{"formula": "CoMnN4Si2", "sg": "P2_1, No. 4", "case": "transition: Néel", "xc": "PBE force theorem, Monte Carlo", "antiferromagnetic ordering temperature T_N (force theorem) [K]": 401}
{"formula": "A15 trimolybdenum silicide", "sg": "Pm-3n, No. 223", "xc": "r2SCAN meta-GGA", "average volume per atom [Å^3/atom]": 14.6, "measured": "volume = 14.64 Å³/atom (diffraction)"}
{"formula": "LuNiAs", "sg": "F-43m", "xc": "r2SCAN meta-GGA", "ε_∞": 16.41}
{"formula": "Na2TaNbO6", "sg": "R3", "xc": "r2SCAN+rVV10", "highest Γ-point phonon frequency without LO–TO splitting [cm-1]": 939, "wavenumber of the most intense Raman band in the 120–400 cm⁻¹ region [cm-1]": 179, "differential Raman cross-section per unit volume of the most intense peak between 120 and 400 cm⁻¹ [10⁻⁹ per cm and steradian]": 1645.9, "total Raman scattering efficiency in the 120–400 cm⁻¹ range (excluding LO modes) [10⁻⁹ per cm and steradian]": 4303.0, "Raman area ratio A_peak/A_total (strongest peak within 120–400 cm⁻¹ over full spectrum) [%]": 24}
{"formula": "C2NiTh2", "sg": "I4/mmm, No. 139", "xc": "r2SCAN+rVV10", "ρ_calc [g/cm³]": 10.50, "decomposition energy ΔE_d (compound minus competing phases) [meV/atom]": -58, "E_coh [eV/atom]": 7.08, "total density of states (TDOS) at E_F [per eV per atom]": 0.27}
{"formula": "wurtzite gallium nitride", "case": "-0.75% biaxial strain parallel to (0001)", "xc": "PET-OMAD-S (machine-learned potential)", "strain energy [meV/atom]": 1.717, "average in-plane normal stress (+ tensile, − compressive) [GPa]": -3.240}
{"formula": "inverse spinel CuFe2O4", "sg": "Imma", "case": "double counting: following, kelvin: 600", "xc": "PBEsol+DMFT at 600 K", "proportion of states on the magnetic ions at the poorer edge of the DMFT band gap, defined as 0 if the gap is absent or set by a broad band [%]": 6}
{"formula": "Zr3IrC", "sg": "Cmcm", "xc": "r2SCAN meta-GGA", "ρ_calc [g/cm³]": 9.10, "E_coh [eV/atom]": 7.20, "total density of states (TDOS) at E_F [per eV per atom]": 0.77}
{"formula": "Be5S4Se", "sg": "I-4m2", "xc": "DFT (PBEsol)", "harmonic mean of the directional hole effective masses [m_0]": 0.458, "G_Hill [GPa]": 63.23, "VRH Young's modulus [GPa]": 154.6, "elastic stiffness c11 [GPa]": 188.1, "elastic stiffness c12 [GPa]": 28.76}
{"formula": "Fe3Li3O12Te2", "sg": "P2, No. 3", "xc": "r2SCAN meta-GGA", "ρ_calc [g/cm³]": 5.04, "decomposition energy ΔE_d (compound minus competing phases) [meV/atom]": 21, "E_coh [eV/atom]": 4.47}
{"formula": "Ca2Na", "sg": "I4/mmm, No. 139", "xc": "PBEsol with the coupling to phonons", "Sommerfeld constant γ [mJ/(mol K²)]": 5.87}
{"formula": "CoNiO2", "sg": "P4/mmm, No. 123", "xc": "r2SCAN+U+rVV10", "average volume per atom [Å^3/atom]": 9.3}
{"formula": "cubic magnesium stannide", "case": "under biaxial strain of +3% in the (001) plane, other dimensions fixed", "xc": "r2SCAN meta-GGA", "min. optical phonon freq. at Γ (imag. as negative) [cm-1]": 172.4}
{"formula": "Hg2Pd", "sg": "P4/mmm, No. 123", "xc": "DFT (PBEsol)", "formation energy per atom [eV/atom]": -0.18}
{"formula": "AgSb2Y", "sg": "P4/nmm, No. 129", "xc": "LAK", "electronic density of states near the Fermi level (within about 0.2 eV) [states/eV per atom]": 0.260}
{"formula": "AlNbRu2", "sg": "Fm-3m, No. 225", "xc": "r2SCAN meta-GGA", "average volume per atom [Å^3/atom]": 14.6, "measured": "volume = 14.43 Å³/atom (diffraction)"}
{"formula": "wolframite-type ScNbO4", "sg": "P2/c", "xc": "r2SCAN meta-GGA", "ρ_calc [g/cm³]": 4.80, "decomposition energy ΔE_d (compound minus competing phases) [meV/atom]": -54, "E_coh [eV/atom]": 7.00}
{"formula": "NbS5Ta", "sg": "Pmn2_1, No. 31", "xc": "HSE06@PBE", "calculated VBM–CBM gap [eV]": 1.97}
{"formula": "LiNSn", "sg": "R-3m, No. 166", "xc": "r2SCAN+rVV10", "m_h* along the heaviest direction [m_0]": 3.55, "VB1–VB2 splitting at the VBM [eV]": 1.60, "minimum energy separation to the next conduction band for states near the CBM [eV]": 0.74, "closest approach in energy of the top valence band to the next lower band around the VBM [eV]": 0.63, "heavier-carrier mean m* [m_0]": 1.34, "electron–hole directional contrast": 8.9}
{"formula": "In2PPt8", "sg": "P4/mmm, No. 123", "xc": "DFT (PBE)", "average volume per atom [Å^3/atom]": 16.3}
{"formula": "H3LaRh", "sg": "Cmcm, No. 63", "xc": "r2SCAN meta-GGA", "average volume per atom [Å^3/atom]": 11.7}
{"formula": "InSI (indium sulfide iodide)", "sg": "P3m1, No. 156", "xc": "rev-vdW-DF2", "magnetic moment [μ_B/atom]": 0.00}
{"formula": "CdHgS2", "sg": "Pca2_1, No. 29", "case": "2/2 SL", "xc": "r2SCAN meta-GGA", "harmonic mean of the directional hole effective masses [m_0]": 0.239}
{"formula": "Br4KSb", "sg": "P2/c, No. 13", "xc": "r2SCAN+rVV10", "ρ_calc [g/cm³]": 3.90, "decomposition energy ΔE_d (compound minus competing phases) [meV/atom]": 25, "E_coh [eV/atom]": 2.71}
{"formula": "Al2AsP(11-20) slab", "sg": "R3m, No. 160", "case": "film thickness 9.9 Å", "xc": "r2SCAN meta-GGA", "surface ionization energy [eV]": 5.77}
{"formula": "Cs2UBr6 (cesium hexabromouranate(IV))", "sg": "I4/mmm, No. 139", "xc": "r2SCAN+rVV10", "formation energy per atom [eV/atom]": -1.88}
{"formula": "NiSnSr8", "sg": "C2, No. 5", "xc": "r2SCAN meta-GGA", "magnetic moment [μ_B/atom]": 0.00}
{"formula": "BaO6PtTe", "sg": "P312, No. 149", "xc": "DFT (PBE)", "formation energy per atom [eV/atom]": -1.40}
{"formula": "INbTe", "sg": "R3m, No. 160", "xc": "an independent-particle absorption spectrum (r2SCAN+rVV10, shifted to G0W0's gap)", "α at λ = 1064 nm [per μm]": 0.00, "Δn(1064 nm)": 1.136, "RI at 1064 nm": 4.01, "calculated energy of the absorption threshold above the fundamental gap [eV]": 0.57}
{"formula": "RbK2FeO4", "sg": "Fmm2", "case": "double counting: following, kelvin: 600", "xc": "PBEsol+DMFT at 600 K, paramagnetic", "largest long-lived local moment along one axis in paramagnetic DMFT [Bohr magnetons]": 2.7, "largest instantaneous local magnetic moment along one axis from DMFT [Bohr magnetons]": 3.00}
{"formula": "BaFe2O5Sr", "sg": "I222, No. 23", "xc": "r2SCAN+rVV10", "ρ_calc [g/cm³]": 5.46, "E_coh [eV/atom]": 5.48}
{"formula": "K2MgSnO4", "sg": "P2/m", "xc": "r2SCAN meta-GGA", "formation energy per atom [eV/atom]": -2.06}